Simulation summary

HSE06 gives Cs2KAuO (space group Cmcm) a theoretical bandgap energy of 2.31 eV.
Stillinger-Weber (force field) predicts that Zn3STe2 (space group I-4m2) has a cell volume per atom of 25.5 Å³/atom.
a learned potential, quasi-harmonic to first order, on a structure that the potential relaxed and DFT didn't gives GaTi5Sb2 (space group I4/mcm) a thermal expansion coefficient along the c axis at room temperature from a machine-learned potential of 14.2 ppm/K.
PET-MAD-S 1.6 (machine-learned potential) gives VNa3Se4 (space group I-43m) a bulk modulus K of 26 GPa.
r2SCAN predicts that Pd5TlSb (space group P4/mmm) has a volumetric mass density of 11.54 g/cc, a decomposition energy (negative if stable) of -8 meV atom⁻¹, a cohesive energy (E_coh) of 3.96 eV per atom and a density of states at the Fermi level of 0.17 per eV per atom.
r2SCAN predicts that PtCaGe (space group P213) has a cell volume per atom of 22.4 Å³/atom. In the lab, PtCaGe (Pnma) shows a volume of 19.59 Å³/atom (diffraction).
r2SCAN+U predicts that Fe3Y2Ba3O12 (space group P1) has a heat of formation of -2.58 eV per atom.
r2SCAN predicts that GaCdF5 (space group Immm) has a volumetric mass density of 4.71 g/cc, a decomposition energy (negative if stable) of 27 meV atom⁻¹ and a cohesive energy (E_coh) of 3.89 eV per atom.
r2SCAN+rVV10 gives Pd3S4Cl2 (space group C2/m) a heat of formation of -0.47 eV per atom.
r2SCAN predicts that Ru3Al2Ti (space group P4/mmm) has a cell volume per atom of 13.7 Å³/atom.
PBE gives InI (space group Cmcm) a volumetric mass density of 5.12 g/cc, a decomposition energy (negative if stable) of -64 meV atom⁻¹ and a cohesive energy (E_coh) of 2.30 eV per atom. Experimentally, it has a density of 5310 kg/m³, or 5.31 g/cm³ and a cohesive energy of 2.35 eV per atom.
r2SCAN+rVV10 predicts that K3H9B2 (space group P-3m1) has a volumetric mass density of 1.33 g/cc, a decomposition energy (negative if stable) of 13 meV atom⁻¹ and a cohesive energy (E_coh) of 3.03 eV per atom.
PBE+D3(BJ) gives a sheet of WSeTe (space group P-3m1) (2 layers) an energy of cleavage of 0.58 J m⁻².
SCAN gives rock-salt NaBr (space group Fm-3m) (-1.5% biaxial strain in the (110) plane, other dimensions held) a theoretical minimum direct band gap of 5.064 eV. When unstrained NaBr (rock-salt, Fm-3m) is measured, the band gap is 7.5 eV (approximate).
GFN1-xTB (tight binding) gives hcp Ti (under biaxial strain of -1.6% in the (0001) plane) an E_strained − E_unstrained of 8.114 meV atom⁻¹ and an average in-plane stress (tensile positive) of -4.630 GPa.
HSE03 gives ordered Sr0.5Ca0.5RuO3 (space group P4/mmm) (at 12 GPa) (remark: doubtful) a largest local spin magnetic moment μ_spin of 1.082 μ_B.